According to r2SCAN, AuCu4 (space group I4/m) has a σ_abs/V for a small spherical nanoparticle in water at λ = 400–700 nm of 28 μm²/μm³ and a σ_abs/V for a small spherical nanoparticle in water at λ = 700–1350 nm of 1.7 μm²/μm³.
According to PBEsol, CuMn4Te8 (space group F-43m) has an elastic stiffness coefficient c44 of 18.72 GPa, a highest spin moment of any atom of 2.939 μ_B, a Poisson's ratio from the Hill-averaged bulk and shear moduli of 0.288, a longitudinal sound velocity v_l (polycrystalline) of 3.055 km s⁻¹, a v_t (polycrystal) of 1.667 km s⁻¹ and a Debye temperature from elastic constants of 191.9 K.
When MoCaO4 (I41/a) is measured, the C11 is 144 GPa (powellite, single crystal, 298 K), the C12 is 66.4 GPa (tetragonal, single crystal, 298 K), the C13 is 46.6 GPa (tetragonal, single crystal, 298 K), the C33 is 126 GPa (single crystal, 293 K), the C44 is 36.9 GPa (single crystal, 293 K) and the C66 is 46.07 GPa (single crystal). At the r2SCAN level, scheelite-type MoCaO4 (space group I4_1/a) shows a stiffness coefficient c11 of 152 GPa, a stiffness coefficient c12 of 65.2 GPa, a stiffness coefficient c13 of 50.1 GPa, a stiffness coefficient c33 of 132 GPa, a stiffness coefficient c44 of 36.9 GPa and a stiffness coefficient c66 of 46.1 GPa.
According to r2SCAN, Li3VO4·6H2O (space group R3) (at 300 K) has a lattice thermal conductivity κ_L of 3.0 W m-1 K-1, a κ_L (isotopically pure) of 3.0 W m-1 K-1, a κ_lat (grain size 100 nm) of 2.3 W m-1 K-1, a phonon thermal diffusivity of 1.3 mm²/s and a volumetric heat capacity at constant volume of 2.32 MJ/(m³ K).
At the r2SCAN with HSE06 band edges level, carbon replacing oxygen (C(O)) in RbTiO5P (space group Pna2_1) (Wyck. 4a, frac. coords. 0.11 0.81 0.53) shows a no-phonon line energy for hole trapping by the defect in charge state +1 of 2.89 eV, a d_FC (hole capture, initial charge state +1) of 1.27 eV, an average phonon energy for hole capture in charge state +1 of 92 meV, a peak emission energy E_em for hole capture at charge +1 (if radiative) of 1.62 eV and an emission bandwidth at 300 K for hole capture by a center of charge +1 of 0.83 eV.
At the r2SCAN level, CaBa (space group Fd-3m) shows an avg. Bader vol. (Ba) of 46.9 Å^3 and an avg. Bader vol. (Ca) of 51.9 Å^3.
According to r2SCAN, a neutral manganese-on-silicon antisite (Mn(Si)) (site 3 of 3) in Mn11Si5 (space group Pm-3m) (32-atom supercell, Si-rich conditions) (remark: doubtful) has an E_form of -0.4 eV.
According to r2SCAN with HSE06 band edges, a rhodium-on-zinc antisite (Rh(Zn)) in RhZnF5 (space group C2/c) (remark: further charges may be stable) has a number of singly occupied orbitals in the +1 charge state of 0.00 and a number of singly occupied orbitals in the 0 charge state of 1.
At the an estimate of Ce³⁺'s light (r2SCAN+U ΔSCF and a learned potential's force constants) level, zircon-type LuPO4 (space group I41/amd) shows a predicted Stokes shift ΔS of the Ce³⁺ activator of 0.09 eV and an estimated FWHM of each of the two Ce³⁺ emission bands at 300 K of 134 meV.
At the r2SCAN level, Au2KFr (space group Amm2) shows a formation enthalpy of -0.3 eV/atom.
Measurements on BaS2 (C2/c) find a highest zone-centre phonon of 474 cm⁻¹ (nanostructure, Raman). At the r2SCAN level, BaS2 (space group Immm) (+1.2% biaxial strain in the (010) plane) (remark: without LO-TO splitting) shows a highest Γ-point phonon frequency of 488 cm⁻¹.
According to r2SCAN, a neutral zinc vacancy (V(Zn)) (8-fold site) in Zn6Ag5La3 (space group C2/m) (28-site supercell, all Δμ = 0 relative to the elemental phases) has an E_form of 1.1 eV.